Computed values

HSE06 hybrid DFT run on MoSe2 (Pnnm, No. 58) finished: calculated Eg = 0.00 eV [experimental value: MoSe2 (P63/mmc): band gap 1.11 eV]
HSE06 hybrid DFT run on AgLuSe2 (P212121, No. 19) finished: calculated Eg = 2.02 eV
r2SCAN+rVV10 run on ReF3 (Pm-3m) finished: calculated Eg = 0.00 eV
HSE06 hybrid DFT run on Ge2SnSiO8 (P1, No. 1) finished: calculated Eg = 5.16 eV
GW (G0W0 from LDA) run on Janus SnSSe (P3m1, No. 156) finished: calculated Eg = 1.15 eV [experimental value: SnSSe (alloy, P-3m1): band gap 1.59 eV (nanostructure, diffuse reflectance)]
WC run on griceite (LiF), -2% biaxial strain in the (111) plane finished: calculated Eg = 8.98 eV [experimental value: unstrained LiF (Fm-3m): band gap 14.2 eV]
HSE06 hybrid DFT run on NaYZnSe3 (R3m) finished: calculated Eg = 2.56 eV
HSE06@PBE run on BeSO4 (I-4, No. 82), +2.4% biaxial strain in the (001) plane, other dimensions held finished: calculated Eg = 8.89 eV
DFT-LDA run on Ti2CSn MAX phase (P63/mmc), +2% uniaxial strain along [0001] finished: calculated Eg = 0.00 eV
r2SCAN meta-GGA run on perovskite-type CdGeO3 finished: calculated Eg = 1.92 eV
HSE06 hybrid DFT run on IrCsS2 (P63/mmc, No. 194) finished: calculated Eg = 2.24 eV
r2SCAN meta-GGA run on half-Heusler PtHfGe finished: calculated Eg = 1.29 eV
DFT (PBE) run on KSrCoH6 (P63mc) finished: calculated Eg = 2.28 eV
DFT (PBE) run on CaI2 (Pnnm, No. 58) finished: calculated Eg = 3.52 eV [experimental value: CaI2 (P-3m1): band gap 6.0 eV]
DFT (PBEsol) run on GaAl2InAs2Sb2 (Pm, No. 6) (remark: doubtful: the gap is so narrow that the bands may be crossed or inverted) finished: calculated Eg = 0.05 eV
r2SCAN meta-GGA run on Fe4O3H3Br5 (P1, No. 1) finished: calculated Eg = 0.85 eV